Task: estimate the MACE-MPA-0 (machine-learned potential) result for NiAgRu₃ [Cm].
Answer: volume 14.1 Å³ per atom

Q: What does MACE-MPA-0 (machine-learned potential) give for PbTiSe₃ [Amm2]?
A: The volume is 27.6 Å³ per atom.

Q: What does DFT-r2SCAN give for Ni₂Pd₈Cu [C2/m]?
A: The volume is 14.1 Å³ per atom.

Q: What does DFT-r2SCAN give for Pd2GaBi [Pmmn]?
A: The volume is 19.3 Å³ per atom.

Task: estimate the DFT-r2SCAN result for CsBa7Ta4Nb4O24 [P4mm].
Answer: volume 13.8 Å³ per atom

Q: What does DFT-r2SCAN give for SbAs3Te6 [P21/m]?
A: The volume is 32.7 Å³ per atom.

Q: What does DFT-PBEsol give for Ta₂NbW₂Mo₂ [Amm2]?
A: The volume is 16.3 Å³ per atom.

Q: What does DFT-r2SCAN give for LiSr₂ScSi₂ [Ibam]?
A: The volume is 26.1 Å³ per atom.

Task: estimate the DFT-r2SCAN result for LaPt₂As₂ [I4/mmm].
Answer: volume 20.2 Å³ per atom

Q: What does r2SCAN+rVV10 give for Rb₂SnAs₂O₆ [P3̄m1]?
A: The volume is 16.3 Å³ per atom.

Q: What does OFR2 give for In₃GaP₃As [Amm2]?
A: The volume is 24.7 Å³ per atom.

Q: What does r2SCAN+rVV10 give for C₈H₄CuN₄NiS₄ [P4₂/mmc]?
A: The volume is 17.0 Å³ per atom.
Experiment gives it a volume of 17.05 Å³/atom (298 K, diffraction).

Q: What does DFT-r2SCAN give for MgHfZn₂ [P4/mmm]?
A: The volume is 17.4 Å³ per atom.

Task: estimate the PET-OMATPES (a learned potential that was trained on r2SCAN), at its own relaxed structure and not DFT's result for zinc-blende BeS [F-43m].
Answer: volume 14.4 Å³ per atom

Q: What does r2SCAN+rVV10 give for ruthenium?
A: The volume is 13.5 Å³ per atom.
Experimentally, Ru (P63/mmc) has a volume of 13.57 Å³/atom (diffraction).

Task: estimate the r2SCAN+rVV10 result for ScSeCl [P4₂/mmc].
Answer: volume 25.3 Å³ per atom